compound; symmetry; case; method; remark; result; observed
NiAs-type PtSb; No. 194; -; DFT-r2SCAN; -; "near-Fermi-level density of states (DOS, window half-width ≈ 0.2 eV) 0.437 states/eV per atom; average vF 7.729 10⁵ m/s"; -
Ti2MoRu; No. 123; -; DFT-r2SCAN; -; bulk elastic modulus 204 GPa; -
CoAgAl2; No. 225; -; EAM (force field); -; min. optical phonon freq. at Γ (imag. as negative) 115.1 cm⁻¹; -
rhombohedral cadmium metatitanate; -; -; PET-OMAD-S (machine-learned potential); -; "G_VRH 49.27 GPa; E_Hill 134.2 GPa; single-crystal elastic constant C11 281.0 GPa; single-crystal elastic constant C12 152.7 GPa; single-crystal elastic constant C13 107.1 GPa; single-crystal elastic constant C33 204.6 GPa"; CdTiO3 (perovskite, Pnma): shear modulus 98 GPa (isotropic aggregate)
A7 elemental antimony; -; -; PET-MAD-S 1.6 (machine-learned potential); -; average volume per atom 31.7 Å^3/atom; volume 29.96 Å³/atom (4 K, diffraction)
cubic zirconium(IV) carbide; -; -; DFT-PBEsol; -; "lattice parameter a 4.669 Å; mass density 6.737 g/cm3; average distance from each atom to its closest neighbor 2.334 Å; minimum distance from Zr to its nearest neighbors 2.334 Å; maximum first-shell bond length around zirconium 2.334 Å"; a = 4.7 Å, density 6.63 g/cm³ (NaCl type, theoretical density)
NaNi2InF8; No. 12; -; r2SCAN+U; -; "mass density 4.33 g/cm3; ΔE vs. competing phases 71 meV/atom"; -
SrRh2H7; Fd-3m; -; DFT-r2SCAN; -; H Bader charge -0.25 e; -
CuGa5Se8; P-4; -; DFT-r2SCAN; -; "mass density 5.18 g/cm3; cohesive energy 3.40 eV atom⁻¹"; -
BiB5O9; No. 1; -; the learned potential PET-MAD, at its own relaxed structure and not DFT's; -; "volume per atom (ML potential) 13.70 Å^3/atom; formation energy calculated with a machine-learned force field (MLFF) -2.423 eV atom⁻¹; ΔE above competing phases (ML potential) 54 meV/atom"; -
ordered W0.5Mo0.5Se2; No. 59; neutral tungsten antisite on the molybdenum site (W_Mo), 24-atom supercell, referenced to the pure elements; DFT-PBEsol; doubtful: it includes the strain energy of another functional's geometry; defect formation energy 0.38 eV; -
GaBPSb; P3m1; +4.5% biaxial strain in the (0001) plane; DFT-PBEsol; -; "lattice parameter a 3.905 Å; unit-cell edge length c 6.210 Å; mass density 4.724 g/cm3; average distance from each atom to its closest neighbor 2.191 Å; minimum distance from B to its nearest neighbors 1.994 Å; maximum first-shell bond length around boron 1.994 Å"; -
LiMg2Ni3; No. 166; -; DFT-PBE; -; average volume per atom 13.6 Å^3/atom; -
K4SnI6; No. 55; -; DFT-PBE; doubtful: it includes the strain energy of another functional's geometry; ΔEf -1.31 eV atom⁻¹; -
Cs3MoN3; C2/m; -; DFT-r2SCAN; -; ΔEf -0.45 eV atom⁻¹; -
Cu(OH)F; Pc; -; r2SCAN+rVV10; -; "max. atomic moment 0.68 μ_B; saturation magnetization 0.00 T; E(lowest non-FM order) − E(FM) -30 meV per magnetic atom"; -
germanium(IV) oxide; No. 96; (100) face, 10.0 Å thin film; DFT-r2SCAN; -; surface EA 5.01 eV; -
Mo6Sb11Te3; Imm2; -; DFT-PBE; -; ΔEf -0.09 eV atom⁻¹; -
BN; P-6m2; started as WC type; GFN1-xTB (tight binding); -; "near-Fermi-level density of states (DOS, window half-width ≈ 0.2 eV) 0.331 states/eV per atom; average vF 4.956 10⁵ m/s; relative energy vs. the sphalerite-type polymorph 2487 meV/atom"; -
wurtzite BAs; P63mc; interstitial H; the study of a defect (r2SCAN, against HSE06's band edges); -; defect formation energy (DFE) with EF at the center of the band gap, under defect-favoring growth conditions 2.68 eV; -
WMoS2Se2; Cm; sheet, 2 layers; PBE+D3(BJ); -; cleaving energy 0.56 J m-2; -
RbAlSiS4; No. 82; -; DFT-HSE06; -; computed band-gap energy 4.73 eV; -
NbW3; No. 221; -; PET-MAD-S 1.6 (machine-learned potential); -; min. optical phonon freq. at Γ (imag. as negative) 118.6 cm⁻¹; -
ScMg2Se3F; No. 187; -; PET-OMat-S (machine-learned potential); -; average volume per atom 18.8 Å^3/atom; -
Ni4H; No. 221; double counting: fixed, kelvin: 600; PBEsol+DMFT at 600 K with a fixed double counting, paramagnetic; -; "paramagnetic DMFT band gap 0.0 eV; mass enhancement m*/m from DFT+DMFT 2.0; Sommerfeld parameter γ per f.u. in dynamical mean-field theory (DMFT) 55.6 mJ/(mol K²); maximum single-axis long-lived local moment of the paramagnetic phase from DMFT 0.3 μ_B; maximum DMFT instantaneous local moment √⟨m_z²⟩ 1.05 μ_B"; -
YCuO3; P63/mmc; neutral O vacancy, O-rich; DFT-r2SCAN; -; defect formation energy -0.17 eV; -
Mn2CoP2; No. 115; -; DFT-r2SCAN; -; ΔEf -0.56 eV atom⁻¹; -
Fr2ThI4Br2; No. 12; non-spin-polarized; r2SCAN+rVV10; -; ΔEf -1.77 eV atom⁻¹; -
HfCuSiAs; No. 129; -; phonons alone in PBEsol, at 300 K; -; electron mean free path at 300 K 18.3 nm; -
ordered Sn0.5Ge0.25Si0.25; No. 115; -; DFT-PBE; -; average volume per atom 28.8 Å^3/atom; -
Mg6BiAs3; Cm; -; DFT-PBEsol; -; "mass density 4.228 g/cm3; average distance from each atom to its closest neighbor 2.678 Å; lattice parameter a 15.54 Å; unit-cell parameter b 4.281 Å; unit-cell edge length c 7.746 Å; cell angle beta (conventional cell) 117.9 deg"; -
KAu3Si; No. 166; -; DFT-r2SCAN; -; computed band-gap energy 0.00 eV; -